Computed values

With LDA, we obtain for TaN (P-62m) a calculated band gap Eg of 0.00 eV. Experimentally, it has a band gap of 0 eV (ε, hexagonal, a metal, no gap).

With PBE+U, we obtain for orthorhombic Sr3ZrTi2O9 (Cmmm, no. 65) (-0.75% (001) biaxial strain) a calculated band gap Eg of 2.48 eV.

With HSE06, we obtain for zincblende BAs (under biaxial strain of +2.4% in the (111) plane, other dimensions fixed) a calculated band gap Eg of 1.82 eV. In the lab, unstrained BAs (zincblende, F-43m) shows a band gap of 1.83 eV (single crystal, UV-Vis transmission).

Calculations on monoclinic HfTiO4 (P2/c, no. 13) (under biaxial strain of +1.6% in the (001) plane, other dimensions fixed) with PBE yield a calculated band gap Eg of 3.03 eV. Experiment gives HfTiO4 (orthorhombic, Pbcn) an optical gap of 3.42 eV (film, as deposited, indirect allowed transition, XPS Hf:Ti 0.48:0.52, optical absorption).

With HSE06+D3, we obtain for InCl (Cmcm) a calculated band gap Eg of 1.40 eV.

With r²SCAN, we obtain for Th2PtGe2 (P-4m2) a calculated band gap Eg of 0.00 eV.

With r2SCAN+rVV10, we obtain for BaSbTe2F (Pmn21) a calculated band gap Eg of 0.46 eV.

With HSE06, we obtain for trigonal HgAs2 (P-3m1, no. 164) a calculated band gap Eg of 0.62 eV.

Calculations on rhombohedral CoNi3Si4 (R3, no. 146) (-2% (0001) biaxial strain) with PBE yield a calculated band gap Eg of 0.00 eV.

Calculations on orthorhombic PtAgPb (Cmcm, no. 63) with r²SCAN yield a calculated band gap Eg of 0.00 eV.

Calculations on trigonal Hf3ZnC2 (P-3m1, no. 164) with PBE yield a calculated band gap Eg of 0.00 eV.

Calculations on behierite (TaBO4) with DD-r2SCANH with spin-orbit coupling yield a calculated band gap Eg of 5.98 eV.

With HSE06, we obtain for orthorhombic Mg2SbN3 (Aem2, no. 39) a calculated band gap Eg of 2.63 eV.

Calculations on NaBe2F5 (Cc) (start: r²SCAN) with GW (G₀W₀@r2SCAN) yield a calculated band gap Eg of 12.51 eV.

Calculations on trigonal Nb2Se3S (P3m1, no. 156) with r2SCAN+rVV10 yield a calculated band gap Eg of 0.00 eV.

With r²SCAN, we obtain for rock-salt CsF (Fm-3m) a calculated band gap Eg of 6.10 eV. When it is measured, the band gap is 9.8 eV (single crystal, direct).

With r²SCAN, we obtain for orthorhombic MgCuGa (Imma, no. 74) a calculated band gap Eg of 0.00 eV.

Calculations on cubic Na2MoO4 with evGW0 yield a calculated band gap Eg of 7.73 eV. In experiments on it, the optical gap is 4.57 eV (absorption edge from [F(R)hv]^2 plot, UV-Vis diffuse reflectance).

With r²SCAN, we obtain for antifluorite K2S a calculated band gap Eg of 2.75 eV.

Calculations on cubic ScPd3 (Pm-3m, no. 221) (in the TiPd3 lattice) with LDA yield a calculated band gap Eg of 0.00 eV.

With r²SCAN, we obtain for orthorhombic LaZn2Ga2 (Imm2, no. 44) a calculated band gap Eg of 0.00 eV.

Calculations on orthorhombic SnSe (Pnma, no. 62) with HSE06+D3 yield a calculated band gap Eg of 0.21 eV. Experimentally, SnSe (Pnma) has a band gap of 0.9 eV (approximate).

With PBEsol, we obtain for Mn2OS (P-6m2) (at 10 GPa) a calculated band gap Eg of 0.00 eV.

Calculations on triclinic Pd3BrCl5 (P-1, no. 2) with HSE06 yield a calculated band gap Eg of 2.09 eV.